Simulation summary

crystal & space group & system & theory & remark & electronic specific-heat coefficient γ [mJ/(mol K²)] & experimental value \\
\hline
GeTi$_{2}$C$_{2}$Sn & I$\bar{4}$m2 & in the unit cell of GeSi$_{2}$C$_{2}$Sn & PBEsol+DMFT & - & 3.438 & - \\
ordered TiS0.5Se0.5Te & P3m1 & - & PBEsol+DMFT & - & 3.234 & - \\
CoPtCu$_{5}$ & R3m & - & PBEsol+DMFT & - & 46.564 & - \\
L12 Ni$_{3}$Sn & - & - & PBEsol+DMFT & - & 9.176 & Ni3Sn (P63/mmc): Sommerfeld coefficient 9 mJ/(mol K²) (from the heat capacity, on a polycrystal) \\
Ba$_{6}$FeCoC$_{8}$ & P$\bar{1}$ & - & PBEsol+DMFT & - & 61.06 & - \\
Sc$_{2}$CrMnCSi$_{2}$ & Cm & Cm-type order, 33% pairs of dissimilar atoms & PBEsol+DMFT & - & 17.864 & - \\
Ru$_{2}$Co$_{5}$ & R$\bar{3}$m & (0001) face, 14.2 Å thick film & PBEsol+DMFT & - & 83.93 & - \\
Mg$_{4}$CoCu$_{3}$ & P4/mmm & - & PBEsol+DMFT & - & 20.272 & - \\
CoCu & P$\bar{3}$m1 & under an applied pressure of 5 GPa & PBEsol+DMFT & - & 15.340 & - \\
Sc$_{2}$CoGa & P4/mmm & - & PBEsol+DMFT & - & 10.536 & - \\
Mn3Ge2 & R-3m & (10-11) surface, 8.4 Å film & PBEsol+DMFT & - & 47.000 & - \\
Ru$_{3}$CoNi$_{2}$ & Pmmm & in the unit cell of Fe$_{3}$CoNi$_{2}$ & PBEsol+DMFT & - & 26.424 & - \\
Zr$_{3}$Ti$_{3}$CoSe$_{2}$ & P$\bar{6}$2m & - & PBEsol+DMFT & - & 16.380 & - \\
LuHf$_{2}$Ir$_{3}$Co$_{3}$In$_{3}$ & Imm2 & - & PBEsol+DMFT & not the ground state & 76.67 & - \\
Ir2CoAl4 & P4/mmm & on the lattice of Cu2CoAl4 & PBEsol+DMFT & - & 10.073 & - \\
Pd$_{2}$Au$_{2}$Sn & I4/mmm & in the unit cell of Pd$_{2}$Au$_{2}$Al & PBEsol+DMFT & - & 4.140 & - \\
cubic perovskite BaNbO3 & Pm-3m & at 15 GPa & PBEsol+DMFT & - & 3.780 & - \\
Ti$_{3}$Si & Pm$\bar{3}$m & - & PBEsol+DMFT & - & 12.832 & - \\
NbRh & Cmmm & - & PBEsol+DMFT & - & 5.142 & - \\
LaCo$_{2}$SiGe & I4mm & - & PBEsol+DMFT & - & 10.430 & - \\
W$_{2}$RuCo$_{3}$ & R$\bar{3}$m & - & PBEsol+DMFT & - & 32.820 & - \\
Nb2Mn3Si & P63/mmc & - & PBEsol+DMFT & - & 65.28 & - \\
1T-NbTe2 & P-3m1 & - & PBEsol+DMFT & - & 5.514 & NbTe2 (C2/m): Sommerfeld coefficient 3 mJ/(mol K²) \\
Rh$_{4}$Co & R$\bar{3}$m & (11$\bar{2}$0) face, 4.0 Å thick film & PBEsol+DMFT & - & 59.80 & - \\
CoTi2S4 & C2/m & (100) surface, 5.5 Å film & PBEsol+DMFT & - & 47.761 & - \\
LiIrNiGa & F$\bar{4}$3m & - & PBEsol+DMFT & - & 4.128 & - \\
Ru$_{2}$Pt & I4/mmm & - & PBEsol+DMFT & - & 7.290 & - \\
WPd$_{4}$ & I4/m & - & PBEsol+DMFT & - & 9.715 & - \\
TiPdIn & Cmcm & - & PBEsol+DMFT & - & 11.772 & - \\
ScV$_{2}$ & I4/mmm & - & PBEsol+DMFT & - & 9.159 & - \\
V$_{2}$TaWGe$_{8}$ & P$\bar{1}$ & - & PBEsol+DMFT & - & 10.63 & - \\
vanadium(IV) telluride (VTe2) & P$\bar{3}$m1 & [1$\bar{1}$00], [0001] shear strain component = +3.6% & PBEsol+DMFT & - & 21.474 & - \\